r2SCAN+rVV10 gives C6H18FeHgN4S5Sb2 (P-1) an average volume per atom of 11.6 Å³ per atom. Experimentally, C6H18FeHgN4S5Sb2 (P-1) has a volume of 11.86 Å³/atom (296 K, diffraction). DFT (r2SCAN) predicts that LaRuGa5 (P4/mmm) has a Ru NQCC (absolute value) of 5.93 MHz and a highest NQR transition frequency for Ru of 1.78 MHz. DFT (r2SCAN) gives ZnInCrS4 (Imma) (evaluated at temperature T = 600 K) a median free path ℓ of the phonons that carry heat of 74 nm, a median speed of heat-carrying phonons of 2.8 km/s and a median lifetime of the phonons responsible for heat conduction of 19 ps. SCAN+rVV10 gives the (110) surface of NbCoCuIn (F-43m) (4.3 Å film) an electron work function of 4.57 eV. r2SCAN+rVV10 with HSE06 band edges gives Fdd2 Au2O3 (010) on F-43m AlSb (110) a valence band offset ΔE_v (positive if lower in AlSb) of -0.58 eV and a conduction band offset ΔE_c (positive if lower in AlSb) of 0.36 eV. DFT (r2SCAN) gives GdOs2B2 (Fddd) a Bader volume averaged over Gd sites of 16.8 Å^3, a Bader volume averaged over Os sites of 19.3 Å^3 and a Bader volume averaged over B sites of 9.1 Å^3. r2SCAN+U and HSE06 predicts that Mg3VO4 (P2/c) has a low-frequency dielectric constant of 9.4. DFT (PBEsol) gives Zr2MnRh (P4/mmm) (P4/mmm chemical order, 67% hetero-pairs) an average volume per atom of 16.4 Å³ per atom. r2SCAN+rVV10 gives Cs2NpPu2S6 (C2/m) an electron mass parallel to the b-axis of 1.4 m_0 and an electron effective mass along a of 4.0 m_0. DFT (r2SCAN) predicts that Ca2AlGa3Te8 (Pm) has a heat of formation of -0.84 eV/atom. DFT (r2SCAN) predicts that NaLiNpS3 (P21/m) has an absolute value of the spin moment μ_S at the Np site (SOC included) of 2.69 μB. B1WC predicts that MgBe2P2 (P-3m1) has a calculated electronic band gap of 1.45 eV. r2SCAN+rVV10 gives K2Er2PaS6 (C2/m) (remark: 4f levels left out) a hull distance of 25 meV atom⁻¹, a mass density of 4.57 g/cm³, a net magnetic moment excluding 4f moments of 1 μB per formula unit and a formation enthalpy with spin-orbit coupling of -2.093 eV/atom. HSE06+SOC gives conduction electrons in Ba2CaSnTe4 (P2/m) a Seebeck coefficient at 300 K and a carrier concentration of 1e+18 cm⁻³ of -490 μV K⁻¹, a Seebeck coefficient at 300 K and a carrier concentration of 1e+19 cm⁻³ of -295 μV K⁻¹, a Seebeck coefficient at 300 K and a carrier concentration of 1e+20 cm⁻³ of -123 μV K⁻¹ and a Seebeck coefficient at 300 K and a carrier concentration of 1e+21 cm⁻³ of -37 μV K⁻¹. DFT (r2SCAN) predicts that YSe (P63/mmc) has a real part of the dielectric function at 633 nm of -8.6 and an imaginary permittivity ε″ at 633 nm of 8.9. DFT (r2SCAN) gives Rh2Pd2SbAs (P4mm) (remark: elastically unstable) an elastic stiffness C11 of 209 GPa, an elastic stiffness C12 of 123 GPa, an elastic stiffness C13 of 118 GPa, an elastic stiffness C33 of 273 GPa, an elastic stiffness C44 of -3.4 GPa and an elastic stiffness C66 of 71.9 GPa. DFT (r2SCAN) predicts that Co3Ni13 (Amm2) has an average volume per atom of 10.6 Å³ per atom. DFT (r2SCAN) predicts that Y2VIr4Si3 (P-4m2) has a shear modulus of 71.1 GPa, a modulus of elasticity in tension of 190 GPa, a Poisson's coefficient ν of 0.33, a mass density of 10.7 g/cm³, a bulk modulus (K) of 189 GPa and a universal anisotropy factor A_U of 0.17. r2SCAN+rVV10 gives the Fm-3m Ag (110)/Fm-3m HfO2 (110) interface (remark: this method failed a lab check: work of separation) a work of separation of 0.920 J m⁻². MEAM (force field) predicts that MnFe3 (Pmma) (uniaxial strain ε = +4.5% along [100]) has an E(ε) − E(0) of 14.60 meV atom⁻¹ and a uniaxial stress (tension positive) of 8.654 GPa. DFT (r2SCAN) gives Mg2Zr5Ta2N10 (R-3m) a mass density of 7.39 g/cm³, a ΔE vs. competing phases of 91 meV atom⁻¹, a crystal binding energy relative to isolated atoms of 6.61 eV/atom and an electronic density of states at the Fermi level N(E_F) of 0.16 per eV per atom. HISS gives TiTaAgAl (Pmmm) a frequency of the lowest Γ-point optical mode (negative values denote imaginary frequencies) of 133.8 cm⁻¹. r2SCAN+rVV10 gives MoSeS (P-3m1) (evaluated at temperature T = 600 K) a cubic anharmonicity of the forces at classical thermal amplitudes as a percentage of the harmonic term of 16, a four-phonon percentage of the total scattering rate of heat-carrying phonons of 3 and a percentage of κ_lat carried by phonon coherences of 0.00. r2SCAN+rVV10 gives CuV2F12 (P-1) an electron mass 23° off the [110] direction of 6.9 m_0 and an electron mass 6° off the [1−1−1] direction of 16 m_0. DFT (r2SCAN) gives NdAu2Al2 (P4/nmm) a real part of the dielectric function at 633 nm of -4.5 and an imaginary permittivity ε″ at 633 nm of 11. DFT (r2SCAN) predicts that BaAl(BO3)F2 (P-62c) has a powder d_eff of 0.69 pm/V, a maximum SHG coefficient d for parallel pump and harmonic polarizations of 1.00 pm/V and a Miller's rule coefficient Δ of 0.149 pm/V. r2SCAN+SOC predicts that conduction electrons in CdAlBiTe (R3m) (remark: The undoped crystal's own electrons and holes change the coefficient by 10 μV/K or more up to 10¹⁸ per cm³ at 600 K and up to 10¹⁸ at 900 K, and the second set's often at heavier doping and lower temperature too. Those values hang on the gap, and on giving electrons and holes the same relaxation time. r2SCAN can close a real gap. HSE06 gives these bands a gap of 0.08 eV) has a (S²σ/τ)_max at T = 900 K subject to abs(S) ≥ 100 μV/K of 5.7 ×10¹⁰ W/(m K² s). DFT (r2SCAN) gives Y2MgCo2 (Immm) a heat of formation of -0.06 eV/atom. r2SCAN+rVV10 predicts that the I4/mmm TaNi2 (110)/P-3m1 TiS2 (0001) interface (remark: this method failed a lab check: work of separation) has a work of separation of 2.17 J m⁻². DFT (r2SCAN) gives La2Pd3PtGa4 (P-4m2) a calculated band gap in the presence of spin-orbit coupling of 0.00 eV. DFT (r2SCAN) predicts that ScMn3Rh3P4 (P-6m2) has a net magnetic moment μ of 0.56 μB/atom. DFT (r2SCAN) predicts that ScPd2Cd (Fm-3m) has a Pd–Cd nearest-neighbor distance of 2.82 Å and a Sc–Pd nearest-neighbor distance of 2.82 Å.